| Compound | Space group | Case | expt. | Method | Remark | Result |
|---|---|---|---|---|---|---|
| monoclinic SbTeI | C2/m | r2SCAN+rVV10 optimized structure | - | r2SCANh | - | calculated least direct gap 1.71 eV |
| tetragonal BiZnAlS4 (bismuth zinc aluminum sulfide) | P4/nnc | - | - | HSE06 | - | calculated least direct gap 1.88 eV |
| monoclinic Na2SrNpO4 (sodium strontium neptunium oxide) | P2/m | - | - | r2SCAN | - | calculated least direct gap 1.22 eV; calculated band gap with spin-orbit coupling 1.07 eV |
| K2Sc2HfSe6 | C2/m | - | - | HSE06 | - | calculated least direct gap 2.83 eV; calculated band gap with spin-orbit coupling 1.82 eV; calculated least direct gap with spin-orbit coupling 2.63 eV |
| trigonal KCuZrCl6 (potassium copper zirconium chloride) | P-31c | - | - | r2SCAN+rVV10 | - | calculated least direct gap 1.20 eV |
| orthorhombic LaRuH5 (lanthanum ruthenium hydride) | Immm | - | - | HSE06 | - | calculated least direct gap 2.13 eV; calculated band gap with spin-orbit coupling 1.55 eV |
| rhombohedral MgAl2Se4 (magnesium aluminum selenide) | R-3m | - | - | HSE06 | - | calculated least direct gap 2.09 eV; calculated band gap with spin-orbit coupling 1.94 eV |
| rhombohedral NaDyTe2 (sodium dysprosium telluride) | R-3m | - | - | HSE06 | 4f levels left out | calculated least direct gap 2.98 eV; calculated band gap with spin-orbit coupling 1.46 eV; calculated least direct gap with spin-orbit coupling 2.63 eV |
| triclinic C15H30O4 | P1 | - | - | r2SCAN+rVV10 | - | calculated least direct gap 5.81 eV |
| cubic NaBaTiTaO6 | F-43m | - | - | HSE06 | - | calculated least direct gap 3.37 eV; density 6.50 g/cm³; energy above competing phases 24 meV/atom |
| DyAl3C3 | R3m | - | - | HSE06 | 4f levels left out | calculated least direct gap 1.88 eV; calculated band gap with spin-orbit coupling 1.20 eV |
| monoclinic NdTm3S6 (neodymium thulium sulfide) | P21/m | - | - | HSE06 | 4f levels left out | calculated least direct gap 1.79 eV; calculated band gap with spin-orbit coupling 1.77 eV |
| rhombohedral Sr3SeO6 | R-3 | - | - | r2SCAN | - | calculated least direct gap 3.69 eV |
| monoclinic Sr2SiS4 | P21/m | - | optical gap 4.35 eV (roughly, the onset of absorption, at an unstated temperature, by diffuse reflectance, on a powder), density 3.23 g/cm³ (monoclinic, X-ray density) | r2SCANh | - | calculated least direct gap 4.19 eV; calculated band gap with spin-orbit coupling 4.02 eV; density 3.20 g/cm³; energy above competing phases -62 meV/atom |
| monoclinic Ag3MoBr2Cl6 | C2/m | - | - | HSE06 | - | calculated least direct gap 0.08 eV |
| rock-salt BaSe | Fm-3m | - | smallest direct gap 3.66 eV (NaCl structure, 2 K, at X), band gap 3.42 eV (NaCl structure, 2 K, indirect, X-Gamma) | HSE06 | - | calculated least direct gap 3.04 eV; calculated band gap with spin-orbit coupling 2.66 eV |